Simulation summary

Formula & Space group & System & Functional & Remark & Mean atomic volume [Å³ per atom] & measured \\
\hline
Bi$_{3}$SbS$_{6}$ & P2$_{1}$/m & - & r²SCAN+rVV10 & - & 25.9 & - \\
NbV2Ga3F18 & P-1 & - & PBEsol & doubtful & 15.1 & - \\
TiZn$_{4}$ & I4/m & non-spin-polarized & r2SCAN & - & 14.7 & - \\
K$_{2}$NaCeCl$_{6}$ & P2$_{1}$/c & - & r²SCAN+U & - & 29.7 & - \\
K$_{2}$PdH$_{2}$ & I4/mmm & - & sX-LDA & - & 19.2 & - \\
ordered BaMg$_{2}$In$_{1.5}$Al$_{0.5}$ & P-4m2 & - & r2SCAN & - & 29.3 & - \\
MgIrSb & F-43m & - & r2SCAN & - & 20.0 & - \\
Ca2GaReO6 & P21/c & - & r2SCAN & - & 11.3 & - \\
NaInThCl$_{6}$ & P-31c & - & r²SCAN+rVV10 & - & 31.7 & - \\
Th3SiBi2 & Fddd & - & r²SCAN+rVV10 & - & 31.6 & - \\
ScSnSbTe$_{4}$ & R3m & ε_[0001] = +1%, uniaxial & SCAN+rVV10 & - & 31.5 & - \\
Rb$_{2}$Th$_{2}$S$_{5}$ & Cmce & - & r²SCAN+rVV10 & - & 27.4 & - \\
Y2ReO5 & I4/m & - & r2SCAN & - & 13.1 & - \\
NbW$_{3}$CN$_{3}$ & P3m1 & - & PET-OMat-S (machine-learned potential) & - & 10.6 & - \\
Y4AgIn3 & P4/mmm & - & r2SCAN & - & 25.9 & - \\
InAl3N2P2 & Cm & - & HSEsol & - & 15.5 & - \\
Zr$_{2}$O & P-3m1 & - & PBEsol & - & 15.7 & - \\
KYGeS4 & P21 & - & r²SCAN+rVV10 & - & 24.8 & - \\
MnCo3Si4 & R3 & - & r2SCAN & - & 10.8 & - \\
orthorhombic SrCuO$_{2}$ & - & ε_[001] = -2.4%, uniaxial & r2SCAN & - & 14.2 & - \\
CaRhAl & Pbcm & - & r2SCAN & - & 20.2 & - \\
NbPd$_{2}$ & Immm & ε_[100] = +2%, uniaxial & HSE06 & - & 15.5 & - \\
NaAg$_{2}$ & Fd-3m & - & r2SCAN & - & 20.7 & volume 20.72 Å³/atom (diffraction) \\
Sr$_{2}$BiGeSe$_{5}$ & Cmc2$_{1}$ & - & r²SCAN+rVV10 & - & 27.7 & - \\